{"compound": "zircon-type ScVO4", "system": "vanadium self-interstitial, at the defect's most favorable μ limit", "method": "r2SCAN with HSE06 band edges", "remark": "further charges may be stable", "defect formation energy ΔH_D,q (q = +5, E_F = E_V) [eV]": -8.97, "defect formation energy ΔH_D,q (q = +4, E_F = E_V) [eV]": -7.57, "defect formation energy ΔH_D,q (q = +3, E_F = E_V) [eV]": -6.10, "defect formation energy ΔH_D,q (q = +2, E_F = E_V) [eV]": -3.79, "defect formation energy ΔH_D,q (q = +1, E_F = E_V) [eV]": -0.53}
{"compound": "Cd4HgZnTe6", "space_group": "#156", "system": "uniaxial strain ∥ [0001]: +3%, transverse dimensions constant", "method": "HSE06", "mean nearest-neighbour (NN) spacing [Å]": 2.822, "minimum first-shell coordination distance d_min of Te [Å]": 2.717, "maximum distance from Te to its first-shell neighbors [Å]": 2.896}
{"compound": "alpha-quartz SiO2", "space_group": "#154", "system": "nearest-neighbor Ga(Si)–C(Si) pair", "method": "HSE06", "remark": "the host may rearrange around C_Si–Ga_Si(+1)", "(+/0) donor level above the valence band [eV]": 0.45, "(+/0) donor level below the conduction band [eV]": 7.33}
{"compound": "Nb3Pt2", "space_group": "#139", "method": "r2SCAN", "formation energy [eV atom⁻¹]": -0.49}
{"compound": "CuAl3P2Se2", "space_group": "#115", "system": "Co(Cu) defect", "method": "r2SCAN with HSE06 band edges", "remark": "further charges may be stable", "zero-phonon transition energy for hole capture by the q = 0 defect [eV]": 1.05, "Franck–Condon shift for hole capture at charge 0 [eV]": 0.15, "average phonon energy ⟨ħω⟩ for hole trapping at a defect of charge 0 [meV]": 33, "lower bound on the Huang–Rhys factor S for hole capture in charge state 0": 4.4, "classical hole capture barrier (q = 0) [eV]": 1.42, "luminescence peak if a centre of charge 0 captures a hole radiatively [eV]": 0.91}
{"compound": "Co2PS3", "space_group": "#4", "method": "HSE06", "theoretical energy band gap [eV]": 0.07}
{"compound": "Mg2ZnO3", "space_group": "Cmc21", "system": "O vacancy, site 4a at 0 0.33 0.89", "method": "DD-RSH-CAM", "remark": "further charges may be stable", "(2+/+) double donor level above the valence band [eV]": 3.52, "(2+/+) double donor level below the conduction band [eV]": 2.78, "(+/0) donor level above the valence band [eV]": 3.93, "(+/0) donor level below the conduction band [eV]": 2.36}
{"compound": "CuPbAsO4", "space_group": "#2", "system": "+1.5% (001) biaxial strain, out-of-plane dimension fixed", "method": "HSE06", "theoretical energy band gap [eV]": 3.26}
{"compound": "MoTeS/WTe2 heterobilayer", "method": "r2SCAN+rVV10 with HSE06 band edges", "remark": "unreliable, as it has next to no gap", "barrier height for electrons going from WTe2 to MoTeS [eV]": -1.01}
{"compound": "TaIr3O8", "space_group": "#148", "method": "HSE06", "theoretical energy band gap [eV]": 0.00}
{"compound": "K2NiF4-type Ba2ZrO4", "method": "r2SCAN", "atomic volume [Å^3/atom]": 16.9, "experiment": "volume = 17.16 Å³/atom (diffraction)"}
{"compound": "Mg3MnPd4", "space_group": "P4/mmm", "method": "r2SCAN", "logarithmic derivative of the magnetic moment with respect to volume": 0.20}